When FeNi$_{8}$S$_{8}$ in Fm$\bar{3}$m, cubic is calculated with DFT-r2SCAN, the DOS at E$_{F}$ is 0.67 per eV per atom.
We ran DD-RSH-CAM on O vacancy in GeSi3O8 in P3221 (site 6c at 0.21 0.64 0.8) (remark: further charges may be stable) and found that its trap level E$_{t}$ − E$_{v}$ (0/2+) is 4.78 eV and its trap depth E$_{c}$ − E$_{t}$ (0/2+) is 5.18 eV.
When MgNiMn3O8 in R-3m is calculated with r²SCAN+U, the largest atomic magnetic moment is 2.69 μ_B, the J$_{s}$ is 0.58 T and the energy advantage of parallel spin alignment over the best alternative arrangement is -16 meV per magnetic atom.
When BiCa$_{3}$Sb in Pmmn, orthorhombic is calculated with r²SCAN with spin–orbit coupling (remark: The undoped crystal's own electrons and holes change the coefficient by 10 μV/K or more up to 10¹⁸ per cm³ at 600 K and up to 10¹⁹ at 900 K, and the second set's often at heavier doping and lower temperature too. Those values hang on the gap, and on giving electrons and holes the same relaxation time. r2SCAN usually makes a gap too narrow), the electrical conductivity per relaxation time σ/τ of the undoped material at 600 K is 0.0096 ×10¹⁸ per Ω m s and the electrical conductivity per relaxation time σ/τ of the undoped material at 900 K is 0.15 ×10¹⁸ per Ω m s.
We ran DFT-r2SCAN on MnIr2Ga4 in R-3m and found that its real part of the dielectric function at 633 nm is -5.0 and its Im(ε) at 633 nm is 17.
We ran DFT-r2SCAN on Rh$_{2}$TaSr in P4/mmm, tetragonal and found that its main component V$_{zz}$ of the EFG tensor at Sr is -13.7 ×10²¹ V/m², its η$_{Q}$(Sr) is 0.00, its absolute value of the nuclear quadrupole coupling constant of strontium is 101 MHz, its highest nuclear quadrupole resonance frequency of strontium is 16.8 MHz, its main component V$_{zz}$ of the EFG tensor at Ta is 5.02 ×10²¹ V/m² and its η$_{Q}$(Ta) is 0.00.
When CoSr$_{3}$ON$_{2}$ in P4/mmm, tetragonal (temperature: 600 K) is calculated with DFT-r2SCAN, the phonon thermal conductivity (κ$_{ph}$) is 2.7 W m⁻¹ K⁻¹, the k$_{L}$ (no isotope scattering) is 2.7 W m⁻¹ K⁻¹, the κ$_{ph}$ with boundary scattering for 100 nm grains is 2.2 W m⁻¹ K⁻¹, the lattice thermal diffusivity (D$_{lat}$) is 1.2 mm²/s, the constant-volume volumetric heat capacity ρc_v is 2.19 MJ/(m³ K) and the heat-capacity-weighted anharmonic phonon linewidth as a percentage of frequency is 7.2.
When A15 AuV$_{3}$ is calculated with DFT-r2SCAN, the cell volume per atom is 14.2 Å3/atom. Measurements on AuV3 (Pm-3m) find a volume of 15.57 Å³/atom (diffraction).
When Si(111)/TiSi(001) heterointerface with Te atoms occupying Si sites (0.49×10¹⁴ cm⁻²) is calculated with DFT-r2SCAN (remark: an idealized interface; this method failed its lab check), the change in n-type Schottky barrier height (doped − undoped) is -0.05 eV.
We ran r²SCAN with HSE06 band edges on the Mo$_{\mathrm{Nb}}$ defect in Nb$_{2}$Ba$_{4}$O$_{9}$ in P6$_{3}$/m, hexagonal (remark: further charges may be stable) and found that its ZPL energy for hole capture by the 0 charge state is 3.47 eV, its d$_{FC}$ (hole capture, initial charge state 0) is 0.93 eV, its mean phonon energy ħω for hole capture at q = 0 is 72 meV, its lower limit of the Huang-Rhys parameter for hole capture at q = 0 is 12.8, its classical barrier height E$_{b}$ for nonradiative h⁺ capture at q = 0 is 1.75 eV and its free-to-bound emission peak (radiative hole capture, initial q = 0) is 2.55 eV.
We ran DFT-r2SCAN on In$_{3}$AuNi$_{2}$Y$_{3}$ in P$\bar{6}$2m, hexagonal and found that its total DOS at the Fermi energy calculated with SOC is 0.58 per eV per atom.
When Pd$_{2}$BaTe$_{4}$ in P2$_{1}$/m, monoclinic is calculated with r²SCAN+rVV10, the cell volume per atom is 30.9 Å3/atom.
We ran DFT-r2SCAN on ZnSrPF in P4/nmm, tetragonal (remark: without LO-TO splitting) and found that its highest-frequency Γ mode without LO–TO splitting is 337 1/cm.
When Pb$_{2}$TiO$_{9}$As$_{2}$ in P2$_{1}$/c, monoclinic is calculated with DFT-r2SCAN, the mean atoms-in-molecules (AIM) basin volume for Pb is 20.6 Å^3, the mean atoms-in-molecules (AIM) basin volume for Ti is 7.1 Å^3, the mean atoms-in-molecules (AIM) basin volume for As is 7.6 Å^3 and the mean atoms-in-molecules (AIM) basin volume for O is 14.0 Å^3.
When Cu$_{2}$Hf in P6/mmm, hexagonal (biaxially strained by +2.25% in the (0001) plane, cell otherwise fixed) is calculated with r²SCAN+SOC, the density of states within about 0.2 eV of the Fermi energy is 0.482 states/eV per atom, the average band velocity magnitude at E$_{F}$ is 4.502 10⁵ m/s and the mean biaxial stress (tension positive) is 7.398 GPa.
When Ba$_{3}$Tl$_{2}$I$_{8}$ in C2/m, monoclinic is calculated with r²SCAN+rVV10, the mean atoms-in-molecules (AIM) basin volume for Tl is 34.6 Å^3, the mean atoms-in-molecules (AIM) basin volume for Ba is 29.6 Å^3 and the mean atoms-in-molecules (AIM) basin volume for I is 58.7 Å^3.
We ran DFT-r2SCAN on HfCrN in P4/nmm, tetragonal and found that its plasma frequency ω$_{p}$ is 3.67 eV, its RMS Fermi velocity is 3.79 ×10⁵ m/s, its ρλ is 16.6 ×10⁻¹⁶ Ω m², its minimum unscreened plasma frequency is 1.13 eV, its largest principal plasma frequency is 4.42 eV and its electrical resistivity times electron mean free path (ρ·λ) for transport along the best axis is 11.4 ×10⁻¹⁶ Ω m².
We ran HISS on CoPtNi2Si4 in Amm2 (Amm2 order with 60% unlike pairs) (remark: doubtful: it includes the strain energy of another functional's geometry) and found that its energy relative to the I4mm ordering with 100% unlike pairs is 0.472 meV per atom.
When K2IrBr4F2 in C2/m is calculated with r²SCAN+rVV10, the conduction-band effective mass is 25.00 m0.
When MgCdS2 in I-42d is calculated with DFT-r2SCAN, the C$_{11}$ is 73.8 GPa, the C$_{12}$ is 53.3 GPa, the C$_{13}$ is 53.3 GPa, the C$_{33}$ is 74.5 GPa, the C$_{44}$ is 28.4 GPa and the C$_{66}$ is 28.5 GPa.
When MnAuGa in Immm is calculated with DFT-r2SCAN, the net magnetization is 0.00 μB/atom.
We ran PBE+D3 on antifluorite Na2Se in Fm-3m and found that its cell volume per atom is 25.1 Å3/atom. In the lab, Na2Se (Fm-3m) shows a volume of 26.31 Å³/atom (diffraction).
When V$_{2}$Ti$_{4}$O$_{9}$ in Cc, monoclinic is calculated with r²SCAN+U, the hole eff. mass (2° from bc-plane normal) is 4.7 m0, the hole eff. mass (b direction) is 15 m0 and the hole effective mass at 2° from the c axis is 17 m0.
When orthorhombic SiP$_{2}$ in Pbam, orthorhombic is calculated with HSE06 with spin–orbit coupling, the electrical conductivity per relaxation time σ/τ of the undoped material at 900 K is 0.00013 ×10¹⁸ per Ω m s.
We ran r²SCAN+rVV10 on ordered Hf$_{0.25}$Zr$_{0.75}$Se$_{2}$ in R$\bar{3}$m, rhombohedral and found that its m$_{e}$* (∥ ab) is 0.42 m0 and its m$_{e}$*[001] is 0.88 m0.
We ran r²SCAN+U shifted to the HSE06 gap on Mo$_{2}$Y$_{2}$O$_{7}$ in I4$_{1}$/a, tetragonal and found that its computed offset of the absorption onset above the band gap is 0.49 eV, its energy at which direct absorption first reaches 10 per micrometre is 2.02 eV, its absorption coefficient at 589 nm from direct transitions is 11 per μm and its ideal PCE at 0.5 μm absorber thickness (direct transitions only) is 18.2 %.
We ran SevenNet-0 (machine-learned potential) on MnVCs$_{2}$F$_{6}$ in Fm$\bar{3}$m, cubic and found that its longitudinal wave speed c$_{L}$ in a polycrystal is 4.327 km s⁻¹, its isotropic aggregate V$_{S}$ is 2.322 km s⁻¹ and its elastic Debye temperature θ$_{D}$ is 301.7 K.
We ran r²SCAN+rVV10 with HSE06 band edges on the v$_{\mathrm{Tl}}$ defect in C$_{6}$H$_{3}$Cl$_{2}$OTl in P2$_{1}$/c, monoclinic (remark: further charges may be stable) and found that its number of unpaired electrons per defect of charge 0 is 1 and its number of unpaired electrons per defect of charge -1 is 0.00.
We ran DFT-r2SCAN on Ta14NbW in Cmmm and found that its cell volume per atom is 17.9 Å3/atom.
When the F$_{\mathrm{Se}}$ defect in chalcopyrite CuBSe$_{2}$ (at the chemical potential limit most favorable to the defect) is calculated with r²SCAN with HSE06 band edges, the E$_{form}$ at the VBM (q = +1) is 1.26 eV, the E$_{form}$ at the VBM (q = 0) is 2.49 eV, the E$_{form}$ at the VBM (q = -1) is 3.33 eV, the E$_{form}$ at the VBM (q = -2) is 5.44 eV and the E$_{form}$ at the VBM (q = -3) is 8.19 eV.
We ran DFT-HSE06 on Cu$_{4}$PdNb in F$\bar{4}$3m, cubic and found that its density of states within about 0.2 eV of the Fermi energy is 0.476 states/eV per atom, its Voigt–Reuss–Hill shear modulus is 79.27 GPa, its E$_{Hill}$ is 206.2 GPa, its elastic modulus C$_{11}$ is 276.0 GPa, its elastic modulus C$_{12}$ is 121.0 GPa and its elastic modulus C$_{44}$ is 80.45 GPa.
We ran DFT (LDA) on Al$_{4}$RuTi in Amm2, orthorhombic and found that its computed band gap is 0.00 eV.